DFT results

Q: What does DFT (r2SCAN) give for YbTaO4 (ytterbium tantalum oxide) (P2/c, monoclinic) (at 600 K)?
A: The ω at 50% κph accumulation is 69 1/cm and the ω at 90% κph accumulation is 417 1/cm.

Q: What does DFT (r2SCAN) give for Ca4UN4 (C2/m)?
A: The maximum integrated spin magnetization within an atomic sphere is 0.91 Bohr magnetons.

Q: What does r2SCAN with HSE06 band edges give for C on O's site in BaTiO3 (C2221) (site 8c at 0.0 0.16 0.92)?
A: The zero-phonon line for hole capture in charge state +2 is 2.08 eV, the structural relaxation energy after a defect of charge +2 captures a hole is 0.91 eV, the mean energy of the phonons coupled to hole capture by a centre of charge +2 is 88 meV, the lower bound to the Huang-Rhys S factor for hole capture at a centre in charge state +2 is 10.3 and the luminescence band maximum for radiative capture of a hole by the defect with charge +2 is 1.17 eV.

Task: estimate the PET-MAD-S 1.6 (machine-learned potential) result for Ba2In2O5 (barium indium oxide) (Ima2, orthorhombic) (+2.4% uniaxial strain along [100]).
Answer: V/N 17.1 Å3/atom
As measured, unstrained Ba2In2O5 (Ima2) has a volume of 16.97 Å³/atom (diffraction).

Task: estimate the r2SCAN+rVV10 result for CsPbVS4 (cesium lead vanadium sulfide) (P21/m, monoclinic).
Answer: mean net atomic charge of Cs from Bader analysis 0.84 e, mean net atomic charge of Pb from Bader analysis 1.16 e, mean net atomic charge of V from Bader analysis 1.60 e and mean net atomic charge of S from Bader analysis -0.90 e

Q: What does r2SCAN+rVV10 give for CoPt2Se6 (cobalt platinum selenide) (C2/m, monoclinic)?
A: The mean net atomic charge of Co from Bader analysis is 0.57 e, the mean net atomic charge of Pt from Bader analysis is 0.16 e and the mean net atomic charge of Se from Bader analysis is -0.15 e.

Q: What does r2SCAN with HSE06 band edges give for a Ge dopant on an As site in icosahedral boron arsenide (B6As) (in the growth that favours it most) (remark: further charges may be stable)?
A: The formation energy for EF in the middle of the band gap is -0.04 eV.

Q: What does DFT (r2SCAN) give for double perovskite LiPr2OsO6?
A: The formation energy from the elements is -2.65 eV/atom.

Task: estimate the HSE06+SOC result for ScSb3Te6 (R-3m).
Answer: intrinsic a-axis thermopower at 600 K -222 μV K⁻¹, intrinsic a-axis thermopower at 900 K -183 μV K⁻¹, Seebeck coefficient Sc of the undoped material at 600 K 802 μV K⁻¹ and Seebeck coefficient Sc of the undoped material at 900 K 544 μV K⁻¹

Task: estimate the r2SCAN+rVV10 result for SrSbS2F (P4/nmm, tetragonal).
Answer: energy above hull (E_hull) 38 meV atom⁻¹, energy of cohesion 4.32 eV/atom, crystallographic density Dx 4.49 g/cm3 and ΔEf with SOC -1.958 eV/atom

Q: What does r2SCAN+U give for Na3CuFe2O6 (C2/m)?
A: The formation energy from the elements is -1.56 eV/atom.

Task: estimate the r2SCAN+SOC result for mobile electrons in Ca2RhTaO6 (calcium rhodium tantalum oxide) (P21/c, monoclinic).
Answer: largest ratio of power factor to scattering time at 300 K 30 ×10¹⁰ W/(m K² s), largest ratio of power factor to scattering time at 600 K 61 ×10¹⁰ W/(m K² s) and largest ratio of power factor to scattering time at 900 K 87 ×10¹⁰ W/(m K² s)

Q: What does DFT (r2SCAN) give for intermetallic LaYGa2 (Amm2, orthorhombic)?
A: The PDOS(EF) of lanthanum 5d orbitals per eV per atom of La is 0.83, the PDOS(EF) of lanthanum 4f orbitals per eV per atom of La is 0.049, the PDOS(EF) of yttrium 4d orbitals per eV per atom of Y is 0.75, the PDOS(EF) of gallium 4s orbitals per eV per atom of Ga is 0.013 and the PDOS(EF) of gallium 4p orbitals per eV per atom of Ga is 0.29.

Q: What does r2SCAN with HSE06 band edges give for an O dopant on a S site in KTaS5 (potassium tantalum sulfide) (P21/c, monoclinic) (site 4e at 0.2 0.22 0.81, in the growth that favours it most)?
A: The charge-state +1 formation energy (EF at the VB maximum) is 1.34 eV, the charge-state 0 formation energy (EF at the VB maximum) is 1.48 eV, the charge-state -1 formation energy (EF at the VB maximum) is 3.33 eV and the charge-state -2 formation energy (EF at the VB maximum) is 4.76 eV.

Task: estimate the DFT (r2SCAN) result for intermetallic BaSr2 (Pnma, orthorhombic).
Answer: formation energy from the elements -0.02 eV/atom

Q: What does hybrid DFT (HSE06) give for LuCrPoO6 (P-31c, trigonal)?
A: The theoretical min. direct gap is 1.96 eV and the theoretical electronic band gap Eg with SOC included is 1.82 eV.